Computed values

| compound | symmetry | functional | remark | result | experiment |
|---|---|---|---|---|---|
| monoclinic sodium antimony disulfide | C2/c, No. 15 | RPBE | - | theoretical smallest direct gap 1.40 eV | NaSbS2 (alloy, Fm-3m): smallest direct gap 2.0 eV (film, optical absorption) |
| monoclinic CaNbF₆ | C2/m, No. 12 | hybrid DFT (HSE06) | - | theoretical smallest direct gap 2.36 eV | - |
| monoclinic Cs₄V₂S₇ | C2/m, No. 12 | r2SCAN+rVV10 | - | theoretical smallest direct gap 1.41 eV | - |
| Cs2Li2SrBr6 | C2/m | r2SCAN+rVV10 | - | theoretical smallest direct gap 4.87 eV | - |
| orthorhombic CaY₂Te₄ | Cmcm, No. 63 | hybrid DFT (HSE06) | - | theoretical smallest direct gap 1.51 eV; theoretical band gap with SOC 0.78 eV; theoretical minimum vertical band gap in the presence of SOC 1.34 eV | - |
| Cs4UO5 | I4/m | hybrid DFT (HSE06) | - | theoretical smallest direct gap 3.86 eV; theoretical band gap with SOC 3.58 eV; theoretical minimum vertical band gap in the presence of SOC 3.72 eV | - |
| CsK2PaF8 | I-4m2 | hybrid DFT (HSE06) | - | theoretical smallest direct gap 6.69 eV; theoretical band gap with SOC 6.47 eV; theoretical minimum vertical band gap in the presence of SOC 6.47 eV | - |
| monoclinic tin selenohypodiphosphate | Pc, No. 7 | hybrid DFT (HSE06) | - | theoretical smallest direct gap 2.15 eV; theoretical band gap with SOC 1.94 eV; theoretical minimum vertical band gap in the presence of SOC 2.11 eV | band gap 2.0 eV (77 K) |
| rhombohedral Ba₃W₂O₉ | R-3c, No. 167 | hybrid DFT (HSE06) | - | theoretical smallest direct gap 5.08 eV; theoretical band gap with SOC 4.98 eV; theoretical minimum vertical band gap in the presence of SOC 5.03 eV | - |
| orthorhombic ZrGeTeSe₃ | Cmc2₁, No. 36 | r2SCAN+rVV10 | - | theoretical smallest direct gap 0.65 eV; theoretical band gap with SOC 0.54 eV | - |
| monoclinic SmTiO₃Cl | C2/m, No. 12 | DFT (r2SCAN) | 4f levels left out | theoretical smallest direct gap 3.77 eV | - |
| monoclinic NaCa₂YCl₈ | P2/m, No. 10 | hybrid DFT (HSE06) | - | theoretical smallest direct gap 6.31 eV; theoretical band gap with SOC 6.22 eV | - |